formula & symmetry & system & observed & method & volume per atom [Å^3/atom] \\
\hline
Hf6HgZn2C4Bi & P21/m & - & - & r²SCAN & 16.4 \\
trigonal Ge2Se3 & P-31m & - & - & optB86b-vdW & 27.6 \\
triclinic lutetium vanadium oxide LuV2O6 & P-1 & - & - & r2SCAN+U & 11.7 \\
hexagonal La-Rh compound La2Rh7 & P6_3/mmc & - & volume 17.63 Å³/atom (diffraction) & r²SCAN & 17.8 \\
CaLa2Se4 & Fd-3m & - & - & r2SCAN+rVV10 & 34.0 \\
CsCl-type KF & - & - & KF (Fm-3m): volume 19.11 Å³/atom (diffraction) & r²SCAN & 16.1 \\
tetragonal Mn-Co-Al compound MnCoAl2 & P4/mmm & - & - & r²SCAN & 12.5 \\
monoclinic tantalum boride TaB3 & C2/m & - & - & r²SCAN & 8.6 \\
Fe4Co4PtNi & Amm2 & -4.5% uniaxial strain along [001] & - & PBEsol & 11.1 \\
hexagonal Li-Pd compound Li2Pd & P6/mmm & - & volume 14.09 Å³/atom (diffraction) & r2SCAN+rVV10 & 13.7 \\
tetragonal Ca-Pt-Ga-Sn compound Ca2Pt4Ga3Sn & P-4m2 & - & - & r²SCAN & 19.4 \\
Sr2Mn2CuAs2O2 & I-4m2 & - & - & r²SCAN & 17.0 \\
natrotantite (Na2Ta4O11) & - & without spin polarization & Na2Ta4O11 (R-3c): volume 11.99 Å³/atom (diffraction) & r2SCAN+U & 12.0 \\
orthorhombic lanthanum manganese germanide LaMn2Ge2 & Fmmm & - & - & r²SCAN & 20.1 \\
orthorhombic ordered Ba0.5Ca0.5Cu2In & Pmm2 & - & - & HSE12s & 22.5 \\
orthorhombic barium lead hafnium oxide BaPbHf2O6 & Imm2 & - & - & PET-OMAD-S (machine-learned potential) & 14.2 \\